## 1T-zirconium(IV) telluride, +1% uniaxial strain along [11-20]
BEEF-vdW results
lowest Γ-point phonon frequency excluding acoustic modes (imaginary reported as negative): 96.12 cm^-1

## Pt15Zn4Sb [P4/mmm]
DFT-r2SCAN results
unscreened Drude plasma frequency ħω_p: 3.87 eV
minimum Drude plasma frequency over polarization directions: 2.61 eV
lowest volume plasmon energy Ep: 23.88 eV
localised surface plasmon Q factor (−ε1/ε2) for 633 nm light: 0.12
αs (opaque sample): 35 %
light transmittance τv of a 10 nm layer: 15 %

## LaYCN₂O₂ [No. 156]
DFT-PBEsol results
volume: 14.9 Å³/atom

## Tb3Ni6Al2 [Im-3m]
DFT-r2SCAN results
interband part of Im ε(ω) at a photon energy of 3 eV: 10
interband part of Im ε(ω) at a photon energy of 5 eV: 6.2

## K₂SrNiN₆O₁₂ [No. 202], neutral vacant nitrogen site, 44-atom cell
PBEsol+DMFT results
largest lasting magnetic moment of any d shell in the paramagnetic regime: 1.640 μB
maximum short-time (τ = 0) d-shell moment: 1.763 μB

## Nb2ReTe6 [C2/m]
rev-vdW-DF2 results
density of states N(E) averaged over approximately EF ± 0.2 eV: 0.372 states/eV per atom

## PbH2S2 [P-3m1]
TASK results
computed band gap: 2.49 eV

## CsYCdCl₆ [No. 149]
r²SCAN+rVV10 results
EFG tensor eigenvalue Vzz for Cd: -0.36 ×10²¹ V/m²
Cd-site field-gradient asymmetry parameter: 0.00
EFG tensor eigenvalue Vzz for Cl: -5.07 ×10²¹ V/m²
Cl-site field-gradient asymmetry parameter: 0.79
Cl quadrupolar coupling magnitude: 10.0 MHz
highest Cl NQR frequency: 5.50 MHz

## Mg₃Ag₂Al [No. 123]
DFT-r2SCAN results
hyperbolic bandwidth: 0.00 eV
average interband ε₂ between 800 and 2500 nm: 49

## C24H16O4 [C2]
r²SCAN+rVV10 results
convex hull distance ΔE_hull: 221 meV per atom
atomization energy per atom: 5.44 eV per atom
density: 1.55 g/cm^3

## YPt2Si2 [I4/mmm]
PET-OMat-S (machine-learned potential) results
heat of formation: -1.04 eV per atom

## orthorhombic SiP2 [Pnma]
r²SCAN+rVV10 results
G-modulus: 24.7 GPa
Young's modulus: 59.0 GPa
Poisson's coefficient ν: 0.20
density: 2.42 g/cm^3
hydrostatic bulk modulus: 26.0 GPa
universal anisotropy: 3.5
expt.: SiP2 (phase not stated): bulk modulus = 128.4 GPa (298 K)

## Sr₂YPdO₆ [No. 225]
DFT-r2SCAN results
average QTAIM charge of Sr: 1.65 e
average QTAIM charge of Y: 2.17 e
average QTAIM charge of Pd: 1.70 e
average QTAIM charge of O: -1.19 e

## MgF₂ (magnesium difluoride) [No. 205], at 4 GPa
DFT-PBEsol results
volume: 9.7 Å³/atom
expt.: MgF2 (P42/mnm) at ambient pressure: volume = 10.73 Å³/atom (diffraction)

## Ca₃IrN₃ [No. 176]
DFT-r2SCAN results
heat of formation: -0.79 eV per atom

## YInBr6 [C2]
r²SCAN+rVV10 shifted to the HSE06 gap results
principal refractive index at 589 nm (axis nearly normal to the ab plane): 1.97
refractive index for 589 nm light polarised at an angle of 3° to the a-axis: 2.01
index of refraction for b-polarized light (589 nm): 2.01

## InGa₂ [No. 74]
DFT-r2SCAN results
occupation n_4p per Ga atom: 2.0
gallium 4p band centre (filled states only, Fermi level at zero): -3.73 eV

## NdCo₄B [No. 191]
DFT-r2SCAN results
remark: 4f levels left out
computed band gap: 0.00 eV

## Ti₂Cu [No. 139]
DFT-r2SCAN results
heat of formation: -0.12 eV per atom
expt.: formation enthalpy = -24.6 kJ/mol, or -0.08499 eV/atom (calorimetry)

## defect zinc-blende Si₃P₄, oxygen replacing phosphorus
r²SCAN with HSE06 band edges results
no-phonon line energy for hole trapping by the defect in charge state 0: 0.64 eV
lattice reorganization energy λ (h⁺ capture, initial q = 0): 0.24 eV
mean phonon energy Eph for capture of a hole by the 0 charge state: 27 meV
lower limit on the Huang–Rhys factor for hole capture by a center of charge 0: 8.7
classical hole capture barrier from the configuration coordinate diagram (initial charge 0): 0.17 eV
emission peak energy for radiative hole capture in charge state 0: 0.41 eV

## (311)-oriented Ca₁₉Ag₈N₇ surface [No. 225], outermost layer Ca₂Ag (out of Ca₇Ag), subsurface N, Ag, 5 Ca (out of Ca₇Ag) and 2 N and, on the other side, outermost layer Ca₂Ag (out of Ca₇Ag), subsurface N, N, Ag, 5 Ca (out of Ca₇Ag) and 2 N
DFT-r2SCAN results
mean surface excess energy per unit area: 0.72 J m⁻²
half the trace of the mean surface stress tensor (tensile positive): 0.2 N/m

## Rb2MgNp3O12 [R-3m]
DFT-r2SCAN results
electron DOS mass mde: 28 m0
effective density of states in the conduction band at 300 K: 3.7e+21 cm⁻³
energy of the next same-spin conduction band above the lowest conduction band: 0.00 eV
opposite-spin CB edge relative to the overall CB minimum: 0.00 eV
hole DOS mass mdh: 22 m0
300 K effective density of valence-band states NV: 2.6e+21 cm⁻³

## Sr2PdF6 [Cmce]
r²SCAN shifted to the HSE06 gap results
long-wavelength limit of the optical refractive index n∞: 1.54
ε∞: 2.38
optical constant n at 589 nm: 1.56
optical anisotropy Δn in the long-wavelength limit: 0.037
optical birefringence at 589 nm: 0.040
reciprocal dispersive power: 63

## Er3CuSiS7 [P63]
DFT-r2SCAN results
elastic stiffness constant C11: 140 GPa
elastic stiffness constant C12: 45.1 GPa
elastic stiffness constant C13: 58.5 GPa
elastic stiffness constant C33: 80.4 GPa
elastic stiffness constant C44: 42.1 GPa